Task: estimate the PBE+rVV10L result for hexagonal close-packed Mg.
Answer: volume per atom 22.8 Å3/atom
When it is measured, the volume is 23.24 Å³/atom (diffraction).

Task: estimate the r2SCAN meta-GGA result for Al (Fm3̄m) (-0.5% equibiaxial strain in (110)) (remark: doubtful: the k-mesh, or the interpolation on it, may be too coarse).
Answer: intrinsic resistivity at 300 K 2.1 μΩ-cm
In experiments on unstrained Al (Fm-3m), the resistivity is 2.7 μΩ cm.